Calculated properties

r²SCAN+U+rVV10 run on HfMoI₂Br₅ in P2/c finished: largest atomic moment = 2.29 μB, magnetisation = 0.00 T, lead of parallel spins over the best other order = -122 meV per magnetic atom
r2SCAN run on CaAuSb in F4̄3m finished: density = 7.69 g/cm³, cohesive energy = 3.60 eV/atom, states at Fermi level = 0.01 per eV per atom
PBE run on chromium(III) vanadate in I4₁md finished: volume = 9.9 Å³/atom [lab value: CrVO4 (Cmcm): volume 11.38 Å³/atom (diffraction)]
PBEsol run on LiLuHg₆ in P6̄m2 finished: logarithmic mean energy of the phonons that couple = 6.0 meV, London penetration depth without defects = 47 nm, coherence length without defects = 581 nm, spread of the superconducting gap over the Fermi surface = 42 %, product of λ and the phonons' mean square energy = 44 meV²